{"compound": "CuMg30AlO32", "space_group": "P4/mmm", "method": "DFT (r2SCAN)", "static ε_r": 10}
{"compound": "orthorhombic Pd3Ni3V2", "space_group": "#47", "system": "(1,1) superlattice", "method": "PBEsol+DMFT", "largest paramagnetic-state d-shell local moment at long times [Bohr magnetons]": 0.958, "largest instantaneous d-shell magnetic moment [Bohr magnetons]": 2.176, "quasiparticle mass enhancement": 1.700}
{"compound": "chalcopyrite silver selenogallate", "system": "H at an interstitial site", "method": "hybrid DFT (HSE06)", "(1-/1+) CTL above the VBM [eV]": 1.31, "(1-/1+) CTL below the CBM [eV]": 0.13}
{"compound": "triclinic ZnAs (zinc monoarsenide)", "space_group": "#2", "system": "temp. 300 K", "method": "DFT (r2SCAN)", "third-order anharmonic force in classically sampled thermal configurations as a percent of the harmonic force": 22, "percent of heat-carrying phonon scattering due to four-phonon processes": 23, "percentage of lattice thermal conductivity from wave-like tunnelling": 2}
{"compound": "roquesite (copper indium disulfide)", "method": "r²SCAN+rVV10", "remark": "without LO-TO splitting", "top zone-centre optical mode [cm⁻¹]": 326, "experiment": "highest zone-centre phonon 328 cm⁻¹ (infrared spectroscopy)"}
{"compound": "monoclinic SnBeAsP", "space_group": "#9", "method": "HSE06 with spin–orbit coupling", "n_i at 900 K [per cm³]": 1.4e+16}
{"compound": "orthorhombic Ga3Pd5", "space_group": "#65", "method": "DFT (r2SCAN)", "distance between the nearest palladium and gallium atoms [angstrom]": 2.50}
{"compound": "monoclinic Bi2Ag2Ba", "space_group": "#11", "method": "r²SCAN+rVV10", "5p orbital population per Ba atom (occupied states)": 6.0, "Ba 5p-band center vs. E_F (occupied states) [eV]": -13.94, "4d orbital population per Ag atom (occupied states)": 9.9, "Ag 4d-band center vs. E_F (occupied states) [eV]": -4.81, "6s orbital population per Bi atom (occupied states)": 1.9, "Bi 6s-band center vs. E_F (occupied states) [eV]": -10.92}